DFT results

crystal	space group	system	expt.	theory	remark	result
tetragonal Al2 Ba1 Pt2(100) slab	No. 129	6.6 Å slab	-	HSE	doubtful	electronic density of states near the Fermi level (within about 0.2 eV) 0.296 states/eV per atom
tetragonal C1 Mg1 Ni1 Rh2	No. 123	-0.8% equibiaxial strain in (110)	-	LAK	-	electronic density of states near the Fermi level (within about 0.2 eV) 0.247 states/eV per atom
LaRu2Si	Cmcm	at 16 GPa	-	r2SCAN+rVV10	-	electronic density of states near the Fermi level (within about 0.2 eV) 0.550 states/eV per atom
trigonal Hf1 Pb1 Se3 Te1	No. 156	-	-	r2SCAN+rVV10	-	electronic density of states near the Fermi level (within about 0.2 eV) 0.163 states/eV per atom
Cu2 In3 Mg3 Rh1	-	(101̄0)-oriented slab, thickness ≈ 13 Å, indices referred to the ordered cell	-	r²SCAN	-	electronic density of states near the Fermi level (within about 0.2 eV) 0.355 states/eV per atom
Sr2Pd3In	R-3m	-	-	MS-B86bl	-	electronic density of states near the Fermi level (within about 0.2 eV) 0.429 states/eV per atom
rhombohedral B2 Ga1 O6 Sr1	No. 148	+1% equibiaxial strain in (0001)	-	GGA-PBEsol	-	electronic density of states near the Fermi level (within about 0.2 eV) 0.735 states/eV per atom; E_strain 1.479 meV atom⁻¹; direction-averaged in-plane stress σ_ip (positive for tension) 1.943 GPa
Hf3Sb4	I4/mmm	-	-	r²SCAN	-	electronic density of states near the Fermi level (within about 0.2 eV) 0.456 states/eV per atom
hexagonal N4 Nb3 Zr1(112̄0) slab	No. 187	4.5 Å slab	-	r²SCAN	-	electronic density of states near the Fermi level (within about 0.2 eV) 0.679 states/eV per atom
CsCl-type RhIn	Pm-3m	-0.8% biaxial strain in the (110) plane	-	HISS	-	electronic density of states near the Fermi level (within about 0.2 eV) 0.390 states/eV per atom; mean magnitude of the group velocity on the Fermi surface 5.470 10⁵ m/s; E_strain 2.058 meV atom⁻¹; direction-averaged in-plane stress σ_ip (positive for tension) -2.460 GPa
BaNiPb2	Cmcm	+1% uniaxial strain along [100], other dimensions held	-	HSE03	-	electronic density of states near the Fermi level (within about 0.2 eV) 0.552 states/eV per atom; E_strain 0.633 meV atom⁻¹; applied uniaxial stress (σ > 0 for tension) 0.677 GPa
monoclinic Au1 P1 Se2	No. 6	same cell size and shape as AuPS₂	-	r2SCAN+D3(BJ)	-	electronic density of states near the Fermi level (within about 0.2 eV) 0.242 states/eV per atom; mean magnitude of the group velocity on the Fermi surface 3.157 10⁵ m/s
tetragonal Al3 La1 Mg4	No. 123	same cell size and shape as Mg₄LaGa₃	-	GGA-PBEsol	-	electronic density of states near the Fermi level (within about 0.2 eV) 0.380 states/eV per atom; shear modulus (VRH average) 32.37 GPa; E_Hill 83.02 GPa; C11 95.11 GPa; C12 49.68 GPa; C13 44.69 GPa
tetragonal Nb2 Pd1	No. 129	-	-	vdW-DF2	-	electronic density of states near the Fermi level (within about 0.2 eV) 0.851 states/eV per atom
tetragonal Fe6 Ge1 Zn1	No. 123	-0.8% equibiaxial strain in (001)	-	AM05	-	electronic density of states near the Fermi level (within about 0.2 eV) 0.515 states/eV per atom; DOS spin polarization near E_F -37.25 %; max. atomic spin moment m_s 2.435 Bohr magnetons
tetragonal Mg1 N5 Zr4	No. 87	-	-	r2SCAN+rVV10	-	electronic density of states near the Fermi level (within about 0.2 eV) 0.215 states/eV per atom
tetragonal Ba2 Os1 P2	No. 139	under 2 GPa pressure	-	r²SCAN	-	electronic density of states near the Fermi level (within about 0.2 eV) 0.443 states/eV per atom; DOS spin polarization near E_F -42.29 %; max. atomic spin moment m_s 0.386 Bohr magnetons
orthorhombic Cd1 Sn1 Ti6	No. 25	-	-	OFR2	-	electronic density of states near the Fermi level (within about 0.2 eV) 0.908 states/eV per atom
gamma′-Ni3Al	Pm-3m	+1.6% uniaxial strain along [111]	unstrained Ni3Al (cubic Cu3Au type (L1_2), Pm-3m): ordered moment = 0.075 μB (for Ni, magnetisation)	HSE	-	electronic density of states near the Fermi level (within about 0.2 eV) 0.214 states/eV per atom; DOS spin polarization near E_F 18.65 %; max. atomic spin moment m_s 0.562 Bohr magnetons
orthorhombic Cd1 Mg3 Zn1	No. 44	under 2 GPa pressure	-	HSEsol	-	electronic density of states near the Fermi level (within about 0.2 eV) 0.250 states/eV per atom
tetragonal Cd1 Sn4 Te5	No. 139	-	-	revTPSS	-	electronic density of states near the Fermi level (within about 0.2 eV) 0.101 states/eV per atom
cubic Al1 C1 Zr3	No. 221	-	-	OFR2	-	electronic density of states near the Fermi level (within about 0.2 eV) 0.450 states/eV per atom
cubic Ga1 Mn3	No. 221	-	Ga1 Mn3 (D0_22, I4/mmm): ordered moment = 3.29 μB (for Mn, 2b site, total magnitude, tilted 21 deg from c-axis, neutron diffraction)	revTPSS	-	electronic density of states near the Fermi level (within about 0.2 eV) 1.335 states/eV per atom; mean magnitude of the group velocity on the Fermi surface 2.087 10⁵ m/s; DOS spin polarization near E_F 23.99 %; max. atomic spin moment m_s 1.790 Bohr magnetons
monoclinic K1 S8	No. 12	under 1.5 GPa pressure	-	HSE	-	electronic density of states near the Fermi level (within about 0.2 eV) 0.287 states/eV per atom
tetragonal P1 Sc2 Se1	No. 123	-	-	HSE	-	electronic density of states near the Fermi level (within about 0.2 eV) 0.292 states/eV per atom; mean magnitude of the group velocity on the Fermi surface 8.005 10⁵ m/s
tetragonal Ge3 La1 Mg4	No. 123	-	-	r2SCAN+SOC	-	electronic density of states near the Fermi level (within about 0.2 eV) 0.327 states/eV per atom
orthorhombic Pd2 Pt2 Si1	No. 65	same cell size and shape as Ni₂Pd₂Si	-	r²SCAN	-	electronic density of states near the Fermi level (within about 0.2 eV) 0.415 states/eV per atom
cubic Ag1 Cu7	No. 225	same cell size and shape as Pd₇Ag	-	HSE	-	electronic density of states near the Fermi level (within about 0.2 eV) 0.286 states/eV per atom; C11 59.11 GPa; C12 29.53 GPa
monoclinic Fe1 Se2 Tl1(100) slab	No. 12	10.3 Å slab	-	DFT-LDA	not the ground state; doubtful	electronic density of states near the Fermi level (within about 0.2 eV) 0.684 states/eV per atom
W2RuCu	Cmmm	on the lattice of W2RuPt	-	HSE	-	electronic density of states near the Fermi level (within about 0.2 eV) 0.425 states/eV per atom
monoclinic Ge4 V1 W1	No. 12	-0.8% equibiaxial strain in (100)	-	vdW-DF2	-	electronic density of states near the Fermi level (within about 0.2 eV) 0.482 states/eV per atom; E_strain 1.697 meV atom⁻¹; direction-averaged in-plane stress σ_ip (positive for tension) -2.146 GPa
monoclinic Ag1 Au1 Co1 Pd1 Sn4	No. 8	-	-	GGA-PBEsol	-	electronic density of states near the Fermi level (within about 0.2 eV) 0.531 states/eV per atom